Simulation summary

Calculations on Re₈Al₇Si₉ (P4mm) with r2SCAN yield a shear modulus of 170 GPa and a Young's modulus of 409 GPa.

With r2SCAN, we obtain for Y₂NbCo₂ (Immm) a shear modulus of 32 GPa and a Young's modulus of 85 GPa.

Calculations on BiMnS2Br (C2/m) with r2SCAN yield a shear modulus of 25.4 GPa, a Young's modulus of 63.2 GPa, a Poisson ratio of 0.25, a density of 5.71 g/cm³, a hydrostatic bulk modulus of 40.4 GPa and a universal anisotropy index of 0.37.

With r2SCAN, we obtain for ScMgRh₅P₂ (P4/mmm) a shear modulus of 84.3 GPa, a Young's modulus of 219 GPa, a Poisson ratio of 0.30, a density of 8.14 g/cm³, a hydrostatic bulk modulus of 181 GPa and a universal anisotropy index of 0.19.

With r2SCAN+U+rVV10, we obtain for vanadyl molybdate (P4/n) a shear modulus of 36.6 GPa, a Young's modulus of 83.0 GPa, a Poisson ratio of 0.13, a density of 4.25 g/cm³, a hydrostatic bulk modulus of 33.3 GPa and a universal anisotropy index of 2.2.

With r2SCAN, we obtain for CuCoIrS₄ (Imma) a shear modulus of 43.6 GPa, a Young's modulus of 117 GPa, a Poisson ratio of 0.34, a density of 6.54 g/cm³, a hydrostatic bulk modulus of 124 GPa and a universal anisotropy index of 0.18.

With r2SCAN, we obtain for Y₅MgRh₄ (P4/mmm) a shear modulus of 30.2 GPa, a Young's modulus of 80.6 GPa, a Poisson ratio of 0.34, a density of 6.80 g/cm³, a hydrostatic bulk modulus of 78.4 GPa and a universal anisotropy index of 0.31.

Calculations on PdAuF₆ (P2₁/c) with r2SCAN yield a shear modulus of 11.2 GPa, a Young's modulus of 29.9 GPa, a Poisson ratio of 0.34, a density of 6.13 g/cm³, a hydrostatic bulk modulus of 30.5 GPa and a universal anisotropy index of 13.

Calculations on La₂Ni₄IrGe₃ (P4̄m2) with r2SCAN yield a shear modulus of 38.4 GPa, a Young's modulus of 104 GPa, a Poisson ratio of 0.36, a density of 8.99 g/cm³ and a hydrostatic bulk modulus of 122 GPa.

Calculations on C₁₂H₁₀Br₃N₂Sb (P1̄) with r2SCAN+rVV10 yield a shear modulus of 7.3 GPa, a Young's modulus of 19.2 GPa, a Poisson ratio of 0.32, a density of 2.52 g/cm³, a hydrostatic bulk modulus of 12.3 GPa and a universal anisotropy index of 14.

Calculations on Ba₃Mg₂Sb₄ (C2/m) with r2SCAN+rVV10 yield a shear modulus of 21.8 GPa, a Young's modulus of 54.5 GPa, a Poisson ratio of 0.25, a density of 4.98 g/cm³, a hydrostatic bulk modulus of 36.0 GPa and a universal anisotropy index of 0.38.

Calculations on BaPtAl (R3̄m) with r2SCAN+rVV10 yield a shear modulus of 7 GPa and a Young's modulus of 19 GPa.

With r2SCAN+rVV10, we obtain for silver indium diselenide (R3̄m) a shear modulus of 21 GPa and a Young's modulus of 58 GPa.

Calculations on CsPt₅SbTe₂ (Cmmm) with r2SCAN yield a shear modulus of 17 GPa and a Young's modulus of 45 GPa.

Calculations on zincblende cadmium selenide with r2SCAN+rVV10 yield a shear modulus of 14.4 GPa, a Young's modulus of 39.8 GPa, a Poisson ratio of 0.38, a density of 5.60 g/cm³, a hydrostatic bulk modulus of 54.0 GPa and a universal anisotropy index of 1.3. In the lab, it shows a density of 5.66 g/cm³ (zinc blende). In the lab, CdSe (F-43m) shows a Young's modulus of 53 GPa (film, on GaSb (211)B substrate, nanoindentation). In the lab, CdSe (P63mc) shows a shear modulus of 15.3 GPa and a Poisson's ratio of 0.37. In the lab, CdSe (wurtzite, P63mc) shows a bulk modulus of 53 GPa.

Calculations on Sc₆CoSe₂ (P6̄2m) with r2SCAN yield a shear modulus of 45.0 GPa, a Young's modulus of 113 GPa, a Poisson ratio of 0.26, a density of 4.58 g/cm³, a hydrostatic bulk modulus of 78.2 GPa and a universal anisotropy index of 0.37.

With r2SCAN, we obtain for Ti₂Mn₂RhIrSi₂ (P4̄m2) a shear modulus of 135 GPa, a Young's modulus of 344 GPa, a Poisson ratio of 0.27, a density of 9.15 g/cm³, a hydrostatic bulk modulus of 249 GPa and a universal anisotropy index of 0.02.

Calculations on Sc3Ru2Ge (P4/mmm) with r2SCAN yield a shear modulus of 64.2 GPa, a Young's modulus of 166 GPa, a Poisson ratio of 0.29, a density of 6.69 g/cm³, a hydrostatic bulk modulus of 132 GPa and a universal anisotropy index of 0.01.

With r2SCAN, we obtain for KMoAs (P6₃/m) a shear modulus of 13 GPa and a Young's modulus of 34 GPa.

With r2SCAN, we obtain for La₂Pt₂O₅ (P4₂/m) a shear modulus of 58.4 GPa, a Young's modulus of 155 GPa, a Poisson ratio of 0.33, a density of 9.73 g/cm³, a hydrostatic bulk modulus of 148 GPa and a universal anisotropy index of 0.25.

With r2SCAN, we obtain for GdPd₂Ga (Pnma) a shear modulus of 34.4 GPa, a Young's modulus of 93.7 GPa, a Poisson ratio of 0.36, a density of 9.88 g/cm³, a hydrostatic bulk modulus of 114 GPa and a universal anisotropy index of 0.45.

With r2SCAN, we obtain for KGaAs₂O₇ (P1̄) a shear modulus of 37.8 GPa, a Young's modulus of 92.0 GPa, a Poisson ratio of 0.22, a density of 4.03 g/cm³, a hydrostatic bulk modulus of 50.1 GPa and a universal anisotropy index of 0.72. Experiment gives KGaAs2O7 (P-1) a density of 4.065 g/cm³ (triclinic, calculated from X-ray cell).

Calculations on MgNi₆Sn (P6̄m2) with r2SCAN yield a shear modulus of 64.5 GPa, a Young's modulus of 171 GPa, a Poisson ratio of 0.32, a density of 8.40 g/cm³, a hydrostatic bulk modulus of 161 GPa and a universal anisotropy index of 0.28.

With PBEsol, we obtain for ZrNb₃Fe₈ (P3m1) a shear modulus of 98 GPa and a Young's modulus of 252 GPa.

Calculations on tellurium disulfide (P3̄m1) with r2SCAN+rVV10 yield a shear modulus of 21 GPa and a Young's modulus of 51 GPa.

With r2SCAN, we obtain for Sc₂NiIrGa₄ (Amm2) a shear modulus of 54.3 GPa, a Young's modulus of 142 GPa, a Poisson ratio of 0.31, a density of 8.01 g/cm³, a hydrostatic bulk modulus of 125 GPa and a universal anisotropy index of 1.1.

With r2SCAN, we obtain for TaVIrPt (Pmmm) a shear modulus of 137 GPa, a Young's modulus of 350 GPa, a Poisson ratio of 0.28, a density of 17.1 g/cm³, a hydrostatic bulk modulus of 259 GPa and a universal anisotropy index of 0.79.

Calculations on SrPd3Si2 (Imma) with r2SCAN yield a shear modulus of 50.4 GPa, a Young's modulus of 133 GPa, a Poisson ratio of 0.32, a density of 7.32 g/cm³, a hydrostatic bulk modulus of 120 GPa and a universal anisotropy index of 0.14.

Calculations on BaCaPb (Pnma) with r2SCAN yield a shear modulus of 18.6 GPa, a Young's modulus of 45.6 GPa, a Poisson ratio of 0.23, a density of 5.47 g/cm³, a hydrostatic bulk modulus of 27.5 GPa and a universal anisotropy index of 0.32.

Calculations on Ag₅Al₄ (Cmcm) with r2SCAN yield a shear modulus of 37 GPa and a Young's modulus of 100 GPa.

Calculations on W₃TeSe₅ (Cmc2₁) with r2SCAN+rVV10 yield a shear modulus of 36 GPa and a Young's modulus of 86 GPa.

With r2SCAN, we obtain for MgCd₅ (P6̄2m) a shear modulus of 20 GPa and a Young's modulus of 52 GPa.